Computed values

formula & symmetry & system & lab value & theory & remark & result \\
\hline
La2SnI2 & P-3m1 & - & - & r2SCAN+rVV10 & - & E_hull 0.0 meV per atom; E_coh 4.39 eV atom⁻¹; ρ 5.36 g/cc; formation energy with SOC -1.414 eV atom⁻¹ \\
Ta7Pt & I4/mmm & -1.5% uniaxial strain along [100], other dimensions held & - & PET-MAD-S 1.6 (machine-learned potential) & without LO-TO splitting & ω_max(Γ) 173 cm⁻¹ \\
Au2PtCa & #123 & - & - & DFT-r2SCAN & - & product of resistivity and electron mean free path along the least favourable axis 27.8 ×10⁻¹⁶ Ω m² \\
HfIr3 on 6H-SiC (0001) & - & - & - & DFT-r2SCAN & - & interfacial energy γ 1.28 J m⁻² \\
GaAuNb3 & #198 & - & - & DFT-r2SCAN & - & optical reflectivity R at 450 nm 57 %; optical reflectivity R at 550 nm 61 %; optical reflectivity R at 633 nm 60 %; optical reflectivity R at 650 nm 60 % \\
SnTe2Se6 & #12 & - & - & r2SCAN+rVV10 shifted to the HSE06 gap & - & refractive index at 589 nm at 24° to the c axis 4.17; refractive index n along [010] at λ = 589 nm 4.99; n(589 nm) at 36° from the a axis 5.12 \\
orthorhombic-I ZrO2 & Pbca & -1.6% biaxial strain in the (001) plane & unstrained ZrO2 (phase not stated): band gap = 5.8 eV & evGW0@PBEsol & - & calculated band-gap energy 5.69 eV \\
GaZnIr2 & #123 & - & - & DFT-r2SCAN & - & cell length a 3.009 Å; unit-cell edge length c 6.022 Å; ρ 15.83 g/cc; average nearest-neighbor distance ⟨dNN⟩ 2.599 Å; minimum interatomic distance 2.592 Å \\
B_Ge substitutional impurity at the NiGe(212)∥Ge(001) interface & - & 1.55 x 10^14 cm^-2 & - & DFT-r2SCAN & the Fermi level reaches a band edge; an idealized interface; this method failed its lab check & n-SBH shift relative to the undoped interface 0.05 eV \\
Ni2UGe2 & #139 & +2% (100) biaxial strain & unstrained Ni2UGe2 (ThCr2Si2 type, I4/mmm): band gap = 0 eV (a metal, no gap) & DFT-PBEsol & - & calculated band-gap energy 0.00 eV \\
Ga2Zn2ScSr & #164 & - & - & SevenNet-l3i5 (machine-learned potential) & - & E_f -0.48 eV atom⁻¹ \\
AlNiCoZr & #216 & - & - & DFT-r2SCAN & - & average Bader volume per Zr atom 12.9 Å3; average Bader volume per Co atom 17.1 Å3; average Bader volume per Ni atom 17.3 Å3; average Bader volume per Al atom 9.5 Å3 \\
HfKPS5 & #12 & - & - & r2SCAN+rVV10 & - & per-atom electron population of the occupied K(3p) states 6.0; K 3p-band center vs. VBM (occupied states) -12.63 eV; per-atom electron population of the occupied Hf(5d) states 2.6; per-atom electron population of the occupied P(3p) states 2.8; per-atom electron population of the occupied S(3p) states 4.6; S 3p-band center vs. VBM (occupied states) -2.03 eV \\
hcp Zn & #194 & - & shear modulus = 38 GPa, Young's modulus = 100 GPa (hcp), Poisson's ratio = 0.249 (A3), C11 = 165 GPa (hcp (Mg type), single crystal), C12 = 36.4 GPa (single crystal, 300 K) & vdW-DF3-opt2 & - & isotropic modulus of rigidity 37.6 GPa; polycrystalline Young's modulus E 94.7 GPa; isotropic transverse contraction ratio 0.259; C11 193 GPa; C12 54.7 GPa \\
Cd2Cs2SSe2 & #12 & - & - & DFT-PBEsol & without LO-TO splitting & ω_max(Γ) 334 cm⁻¹ \\
cubic Ag (111)/trigonal Te (10-10) & - & - & - & r2SCAN+rVV10 & - & minimum distance across the interface d_min 2.65 Å; interface dipole potential step ΔV 0.09 eV \\
ReNa3H6 & #225 & - & - & DFT-PBEsol & - & calculated band-gap energy 0.00 eV \\
MoSe2/WSTe bilayer & - & - & - & HSE06 with r2SCAN's spin-orbit shift & - & calculated Eg(WSTe) 1.65 eV; calculated Eg(MoSe2) 1.79 eV \\
BaMgPt2Zn & I-4m2 & - & - & DFT-r2SCAN & - & C11 110 GPa; C12 50.2 GPa; C13 69.9 GPa; C33 119 GPa; C44 33.8 GPa; C66 29.2 GPa \\
Zn2LaSrSi2 & #15 & - & - & DFT-PBEsol & - & average DOS within approximately ±0.4 eV of the Fermi level 0.493 states/eV per atom; relative energy vs. P-3m1 ordering 23.46 meV per atom \\
D022-TiGa3 & I4/mmm & - & - & DFT-r2SCAN & - & E_f -0.40 eV atom⁻¹ \\
RhAlSe3 & #62 & - & - & DFT-r2SCAN & - & average Bader volume per Al atom 6.5 Å3; average Bader volume per Rh atom 15.8 Å3; average Bader volume per Se atom 31.4 Å3 \\
CrSmS3 & #62 & - & - & DFT-r2SCAN & 4f levels left out & E_hull 0.0 meV per atom; ρ 5.29 g/cc; non-4f contribution to the total magnetic moment 0.00 μB per formula unit \\
AgRh2Ba5 & #140 & - & - & DFT-r2SCAN & - & bulk elastic modulus 22 GPa \\